Computed values

- La5P4Se (Immm): r2SCAN+rVV10 elastic stiffness constant C$_{44}$ 33.7 GPa, elastic stiffness constant C$_{55}$ 76.3 GPa, elastic stiffness constant C$_{66}$ 33.9 GPa
- AgAsS$_{2}$O$_{8}$ (#148): DFT-r2SCAN EFG V$_{zz}$ (Ag) 2.53 ×10²¹ V/m², asymmetry parameter of the electric field gradient at Ag 0.00, EFG V$_{zz}$ (As) 0.46 ×10²¹ V/m², asymmetry parameter of the electric field gradient at As 0.00, unsigned quadrupole coupling constant (QCC) of As 3.44 MHz, highest ν$_{NQR}$(As) 1.72 MHz
- Ag5Pt4Ni (Pmmm), on the lattice of Co5Pt4Ni: DFT-HSE06 mean density of states in a window of roughly ±0.2 eV centred on E$_{F}$ 0.362 states/eV per atom
- CoS (cobalt(II) sulfide) (#160): DFT-r2SCAN volume per atom 13.2 Å^3/atom; vs experimental value: CoS (P63/mmc): volume = 12.66 Å³/atom (diffraction)
- Nb$_{6}$MoCr (#139): DFT-r2SCAN real permittivity ε′ at 633 nm -2.2, imaginary part of the dielectric function at 633 nm 25
- TiFe4Rh (F-43m): DFT-r2SCAN shortest Fe–Fe bond length 2.39 Å, Fe–Rh nearest-neighbor distance 2.81 Å, Ti–Fe nearest-neighbor distance 2.81 Å
- MoO(SO$_{4}$) (#85): r2SCAN+U density 4.29 g/cc, E$_{compound}$ − E$_{competing}$ phases 139 meV per atom
- LiNiUS$_{3}$ (#11): DFT-HSE06 calculated smallest direct gap 1.13 eV
- MgSc$_{2}$ZrO$_{6}$ (#146): GW (G₀W₀@HSE06) calculated minimum direct band gap 7.213 eV
- Ge$_{4}$Se$_{3}$S (#2), point defect Va$_\text{Se}$, site multiplicity 2, Wyckoff letter i, coordinates 0.3, 0.3, 0.35: DD-RSH-CAM (remark: further charges may be stable) (+2/0) defect level above the top of the valence band 0.65 eV, (+2/0) defect level below the bottom of the conduction band 0.80 eV, (0/−1) defect level above the top of the valence band 0.87 eV, (0/−1) defect level below the bottom of the conduction band 0.58 eV, (−1/−2) defect level above the top of the valence band 0.98 eV, (−1/−2) defect level below the bottom of the conduction band 0.48 eV
- InGeIrO6 (P-31c): DFT-r2SCAN rigidity modulus 82.4 GPa, elastic modulus (E) 215 GPa, transverse contraction ratio 0.31, density 7.88 g/cc, bulk modulus 178 GPa, universal anisotropy index (5G_V/G$_{R}$ + K$_{V}$/K$_{R}$ − 6) 0.27
- α-FeSi$_{2}$ in contact with Si (111): r2SCAN with HSE06 band edges Schottky barrier height for electrons 0.685 eV, Schottky barrier height for holes 0.434 eV; vs experimental value: FeSi2 on Si: Schottky barrier for electrons = 0.98 eV ((111) face, laterally homogeneous, image-force corrected, I/V)
- CaMgTaN$_{3}$ (#5): DFT-PBEsol ΔH$_{f}$ -1.24 eV/atom
- AlB2-type holmium diboride: vdW-DF-cx cell length a 3.271 Å, length of lattice vector c 3.809 Å; vs experimental value: a = 3.281, c = 3.811 Å (hexagonal)
- MgCdZn2O4 (I-42m): DFT-r2SCAN m$_{e}$* (DOS) 0.23 m_0, effective density of states for electrons at T = 300 K 2.8e+18 cm⁻³, splitting between the lowest and second-lowest conduction bands 4.32 eV, hole effective mass m$_{h}$* 1.8 m_0, effective hole mass for density of states calculations 2.0 m_0, effective density of states in the valence band at 300 K 7.2e+19 cm⁻³
- Rb$_{6}$AuH$_{3}$Cl$_{2}$ (#12): r2SCAN+rVV10 ΔH$_{f}$ -0.91 eV/atom
- CaCoB (#129): r2SCAN+rVV10 Co–B nearest-neighbor distance 1.97 Å, Ca–B nearest-neighbor distance 2.93 Å
- NbMoAl$_{6}$ (#123): DFT-r2SCAN volume-specific absorption cross-section σ$_{abs}$/V of a small sphere in H₂O (400–700 nm) 6.4 μm²/μm³, volume-specific absorption cross-section σ$_{abs}$/V of a small sphere in H₂O (700–1350 nm) 2.5 μm²/μm³
- Ta$_{4}$FeB (#124): DFT-r2SCAN EFG V$_{zz}$ (Ta) 11.1 ×10²¹ V/m², asymmetry parameter of the electric field gradient at Ta 0.39, unsigned quadrupole coupling constant (QCC) of Ta 853 MHz, highest ν$_{NQR}$(Ta) 180 MHz, EFG V$_{zz}$ (B) 1.20 ×10²¹ V/m², asymmetry parameter of the electric field gradient at B 0.00
- Al4N2AsSb (Pmm2), +1% biaxial strain in the (100) plane: PET-OMAD-S (machine-learned potential) (remark: doubtful: it relaxed to a cell whose proportions differ from the given one's by over 8%) volume per atom 16.8 Å^3/atom
- La2Y2Ge2N (I4/mmm): DFT-r2SCAN log-log slope of magnetic moment versus volume 1.66, bulk modulus 78.6 GPa
- LiSi2N3 (Cmc21), N vacancy, site 4a at 0 0.23 0.57, in the growth that favours it most: r2SCAN with HSE06 band edges (remark: further charges may be stable) E$_{form}$ at the VBM (q = -3) 18.57 eV
- Y11Sn10 (I4/mmm): DFT-r2SCAN ΔH$_{f}$ -0.86 eV/atom
- CaPd$_{2}$Ag$_{4}$ (#139): SOGGA ΔH$_{f}$ -0.19 eV/atom
- LaNbO$_{3}$(TeO$_{3}$) (#2), conduction electrons: r2SCAN + spin-orbit coupling (remark: The electrons are so heavy that they may hop rather than move in bands, which the calculation assumes) thermopower S with 1e+18 carriers/cm³ at 900 K -804 μV/K, thermopower S with 1e+19 carriers/cm³ at 900 K -605 μV/K, thermopower S with 1e+20 carriers/cm³ at 900 K -407 μV/K, thermopower S with 1e+21 carriers/cm³ at 900 K -209 μV/K
- Cs$_{4}$SnO$_{4}$ (#14): r2SCAN+rVV10 avg. Bader charge (Cs) 0.81 e, avg. Bader charge (Sn) 2.23 e, avg. Bader charge (O) -1.37 e
- GaRhS3 (Pnma), at 600 K: DFT-r2SCAN median v$_{g}$ of heat-carrying phonons along the direction of lowest κ 1.6 km s⁻¹, median lifetime of phonons carrying heat along the worst-conducting direction 35 ps
- AgAlGeSe$_{4}$ (#82): r2SCAN+rVV10 upper limit of the phonon spectrum 383 cm⁻¹, highest zone-center longitudinal optical phonon frequency 383 cm⁻¹, first moment of the normalized phonon density of states 168 cm⁻¹, Debye temperature from the first moment of the phonon density of states 323 K, maximum phonon gap 52 cm⁻¹, zero-point energy correction 31.3 meV per atom
- Ca$_{3}$Tl$_{5}$ (#63): DFT-r2SCAN (remark: metallic, and in good metals electrons carry most of the heat) Pugh's ductility index (B/G) 2.72, speed of sound (longitudinal) 2.57 km s⁻¹, v$_{t}$ 1.27 km s⁻¹, average elastic wave velocity v$_{m}$ 1.43 km s⁻¹, θ$_{D}$ 139 K, amorphous limit of the lattice thermal conductivity 0.30 W/(m K)
- MgHf$_{2}$Cu$_{2}$ (#127): DFT-r2SCAN energy width ΔE of the hyperbolic window 0.00 eV, mean ε2 over 800–2500 nm (interband only, no Drude term) 41
- CrBrCl (#8): r2SCAN+U+rVV10 effective hole mass for density of states calculations 8.0 m_0, effective density of states in the valence band at 300 K 5.7e+20 cm⁻³, spacing between the uppermost valence band and the next one of like spin 0.82 eV
- NiPd (Cmcm): DFT-r2SCAN R(450 nm) 64 %, R(550 nm) 67 %, R(633 nm) 68 %, R(650 nm) 68 %